DFT results

TiTaCo4Ni2 (Pmm2) was studied in PBEsol+DMFT, where its electronic specific-heat coefficient γ equals 29.840 mJ/(mol K²). Fe5Ni (P4/mmm) (uniaxial [001] strain of -1.5%) was studied in PBEsol+DMFT (remark: not the ground state), where its electronic specific-heat coefficient γ equals 139.56 mJ/(mol K²). Within PBEsol+DMFT, Pd (Fm-3m) is found to have an electronic specific-heat coefficient γ of 6.929 mJ/(mol K²). In experiments on it, the Sommerfeld coefficient is 9.4 mJ/(mol K²). Co3Ni (P-6m2) was studied in PBEsol+DMFT, where its electronic specific-heat coefficient γ equals 55.16 mJ/(mol K²). Within r2SCAN, Ca2ZnSi3 (Fmmm) is found to have an E_hull of 0.0 meV per atom, a cohesive energy E_c of 3.77 eV atom⁻¹, a D(E_F) of 0.34 per eV per atom, a band value of the electronic specific heat coefficient of 4.74 mJ/(mol K²) and a theoretical density of 3.08 g cm⁻³. GaCrTeO6 (P42nm) was studied in r2SCAN+U, where its phonon entropy at 50 K equals 3.6 J/(mol K), its phonon entropy at 100 K equals 22.5 J/(mol K), its phonon entropy at 200 K equals 79.2 J/(mol K), its phonon entropy at 298 K equals 134.1 J/(mol K), its phonon entropy at 600 K equals 262.8 J/(mol K) and its phonon entropy at 1000 K equals 370.8 J/(mol K). Within r2SCAN, Sc2Rh3O8 (C2/m) is found to have an E_hull of 73 meV per atom, a cohesive energy E_c of 5.60 eV atom⁻¹, a D(E_F) of 0.31 per eV per atom, a band value of the electronic specific heat coefficient of 9.4 mJ/(mol K²) and a theoretical density of 5.89 g cm⁻³. Within PBEsol+DMFT, NiIr7 (Fm-3m) is found to have an electronic specific-heat coefficient γ of 41.800 mJ/(mol K²). MoB3 (R-3m) was studied in PBEsol+DMFT, where its electronic specific-heat coefficient γ equals 1.164 mJ/(mol K²). Dy2Zn(SO4)2(TeO3)2 (P-1) was studied in r2SCAN, where its phonon entropy at 50 K equals 38 J/(mol K), its phonon entropy at 100 K equals 126 J/(mol K), its phonon entropy at 200 K equals 294 J/(mol K), its phonon entropy at 298 K equals 426 J/(mol K), its phonon entropy at 600 K equals 722 J/(mol K) and its phonon entropy at 1000 K equals 970 J/(mol K). amorphous Fe0.72W0.05B0.11P0.12 alloy was studied in r2SCAN (remark: a learned potential made the glass), where its phonon contribution to the entropy at 300 K equals 3.20 k_B per atom and its ZPVE equals 44.9 meV per atom. ZrCoSi (P4/nmm) was studied in r2SCAN, where its E_hull equals 14 meV per atom, its cohesive energy E_c equals 5.83 eV atom⁻¹, its D(E_F) equals 0.76 per eV per atom, its band value of the electronic specific heat coefficient equals 5.37 mJ/(mol K²) and its theoretical density equals 6.60 g cm⁻³. TiNbMoAl (P4mm) was studied in r2SCAN, where its E_hull equals 17 meV per atom, its cohesive energy E_c equals 5.40 eV atom⁻¹, its D(E_F) equals 0.40 per eV per atom, its band value of the electronic specific heat coefficient equals 3.76 mJ/(mol K²) and its theoretical density equals 6.67 g cm⁻³. In the lab, TiNbMoAl (bcc, Im-3m) shows a density of 6.5 g/cm³. Within r2SCAN, CrFe2Ni9 (P4/mmm) is found to have an E_hull of 11 meV per atom, a cohesive energy E_c of 4.64 eV atom⁻¹, a D(E_F) of 0.79 per eV per atom, a band value of the electronic specific heat coefficient of 22.3 mJ/(mol K²) and a theoretical density of 8.75 g cm⁻³. The (311) facet of L12 TiCo3 (4.3 Å thick film) was studied in PBEsol+DMFT, where its electronic specific-heat coefficient γ equals 48.32 mJ/(mol K²). Within PBEsol+DMFT, Hf2Zr3NbN6 (P-6m2) is found to have an electronic specific-heat coefficient γ of 11.70 mJ/(mol K²). IrRhCdGa (F-43m) was studied in PBEsol+DMFT, where its electronic specific-heat coefficient γ equals 3.040 mJ/(mol K²). Sr3Ca5Mn8O21 (P1) was studied in r2SCAN+U, where its E_hull equals 95 meV per atom, its D(E_F) equals 0.10 per eV per atom, its band value of the electronic specific heat coefficient equals 8.5 mJ/(mol K²) and its theoretical density equals 4.61 g cm⁻³. La2Te (Cmcm) was studied in r2SCAN+rVV10, where its E_hull equals 34 meV per atom, its cohesive energy E_c equals 4.86 eV atom⁻¹, its D(E_F) equals 0.87 per eV per atom, its band value of the electronic specific heat coefficient equals 6.18 mJ/(mol K²), its theoretical density equals 6.77 g cm⁻³ and its DFT+SOC formation energy equals -1.198 eV atom⁻¹. Ti2AgNiAl2 (P-6m2) was studied in PBEsol+DMFT, where its electronic specific-heat coefficient γ equals 16.962 mJ/(mol K²). Within r2SCAN, Li3NpTi2Se6 (C2/m) is found to have an E_hull of 39 meV per atom, a cohesive energy E_c of 4.30 eV atom⁻¹, a D(E_F) of 0.19 per eV per atom, a band value of the electronic specific heat coefficient of 5.5 mJ/(mol K²), a theoretical density of 5.46 g cm⁻³ and a DFT+SOC formation energy of -1.477 eV atom⁻¹. Ir2Ni8Zn (C2/m) was studied in PBEsol+DMFT, where its electronic specific-heat coefficient γ equals 55.97 mJ/(mol K²). Within r2SCAN+rVV10, a-Si0.13As0.31Se0.56 (remark: a learned potential made the glass) is found to have a phonon contribution to the entropy at 300 K of 4.64 k_B per atom and a ZPVE of 32.0 meV per atom. A15 V3Ir (Pm-3n) was studied in r2SCAN, where its mean atomic volume V_at (T = 300 K) equals 13.54 Å^3/atom, its ρ(300 K) equals 10.58 g cm⁻³, its static bulk modulus equals 256 GPa, its bulk modulus B at 0 K equals 253 GPa, its bulk modulus B at 300 K equals 250 GPa and its Cp at 300 K equals 93.2 J/(mol K). In the lab, it shows a volume of 13.70 Å³/atom (diffraction). Within PBEsol+DMFT, the (110) facet of IrRhAl2 (Fm-3m) (4.2 Å thick film) is found to have an electronic specific-heat coefficient γ of 5.896 mJ/(mol K²). CrUO4 (Pbcn) was studied in r2SCAN+U, where its isochoric heat capacity C_V at T = 50 K equals 15.0 J/(mol K), its isochoric heat capacity C_V at T = 100 K equals 43.2 J/(mol K), its isochoric heat capacity C_V at T = 200 K equals 90.6 J/(mol K), its isochoric heat capacity C_V at T = 298 K equals 115.8 J/(mol K), its isochoric heat capacity C_V at T = 600 K equals 139.2 J/(mol K) and its isochoric heat capacity C_V at T = 1000 K equals 145.8 J/(mol K). Within PBEsol+DMFT, the (110) facet of ScIrCoSn (F-43m) (4.4 Å thick film) is found to have an electronic specific-heat coefficient γ of 8.456 mJ/(mol K²). Within PBEsol+DMFT, Ti2FeSn3 (Cmmm) (remark: not the ground state) is found to have an electronic specific-heat coefficient γ of 32.826 mJ/(mol K²). Within r2SCAN, Ca2Ir4InSn3 (P-4m2) is found to have an E_hull of 36 meV per atom, a cohesive energy E_c of 4.97 eV atom⁻¹, a D(E_F) of 0.42 per eV per atom, a band value of the electronic specific heat coefficient of 9.8 mJ/(mol K²), a theoretical density of 10.25 g cm⁻³ and a DFT+SOC formation energy of -0.464 eV atom⁻¹. Within r2SCAN, W5Mn (Cmmm) is found to have an E_hull of 106 meV per atom, a cohesive energy E_c of 7.07 eV atom⁻¹, a D(E_F) of 0.55 per eV per atom, a band value of the electronic specific heat coefficient of 7.74 mJ/(mol K²), a theoretical density of 17.5 g cm⁻³ and a DFT+SOC formation energy of 0.114 eV atom⁻¹. Within PBEsol+DMFT, SrRhP (P-6m2) is found to have an electronic specific-heat coefficient γ of 6.687 mJ/(mol K²). Hf2WB6 (R-3m) was studied in a learned potential, harmonic, on a structure that the potential relaxed and DFT didn't, where its upper edge divided by lower edge of the lowest-frequency gap in the phonon spectrum computed with a machine-learning force field (1 without a gap) equals 2.08, its vibrational zero-point energy calculated with a machine learning force field equals 87.1 meV per atom and its vibrational entropy at 298 K from a machine-learning potential equals 137.7 J/(mol K).